First-principles data

According to r²SCAN, K3LuF6 in Fm-3m has a mean atomic volume of 19.4 Å³ per atom.

At the r²SCAN level, Li5CoO4 in Pmmn shows a mean atomic volume of 9.5 Å³ per atom.

According to PBEsol, Sr2RuRh3 in R-3m has a mean atomic volume of 18.5 Å³ per atom.

According to RPBE, 3C-SiC (+1.5% (110) biaxial strain) has a mean atomic volume of 10.9 Å³ per atom. Measurements on unstrained SiC (F-43m) find a volume of 10.35 Å³/atom (diffraction).

According to r²SCAN, NaGaTi2O6 in Amm2 (spin polarisation off) has a mean atomic volume of 12.4 Å³ per atom.

According to rev-vdW-DF2, RuWN2 in R3m has a mean atomic volume of 10.2 Å³ per atom.

At the r²SCAN level, La2MgSn2 in P4/mbm shows a mean atomic volume of 30.4 Å³ per atom.

At the r²SCAN+rVV10 level, RbReN3Cl5 in P-1 shows a mean atomic volume of 23.1 Å³ per atom.

At the r²SCAN level, SrSi2 in Pmmn shows a mean atomic volume of 23.1 Å³ per atom. Measurements on SrSi2 (P4332) find a volume of 23.26 Å³/atom (diffraction).

At the r²SCAN level, Na2Mn2OSe2 in I4/mmm shows a mean atomic volume of 18.4 Å³ per atom.

At the PBE level, rock-salt TiN shows a mean atomic volume of 9.6 Å³ per atom. In experiments on it, the volume is 9.51 Å³/atom (diffraction).

According to HSE06, CsLuS2 in P63/mmc has a mean atomic volume of 28.0 Å³ per atom.

At the r²SCAN+U level, Ba2Co2O5 in C2/c shows a mean atomic volume of 16.2 Å³ per atom.

According to r²SCAN+U, LiFeMoO4 in Imma has a mean atomic volume of 10.8 Å³ per atom.

According to r²SCAN, ScBeB4 in Cmmm has a mean atomic volume of 8.5 Å³ per atom.

According to r²SCAN, K2MgZrO4 in C2/m has a mean atomic volume of 13.7 Å³ per atom.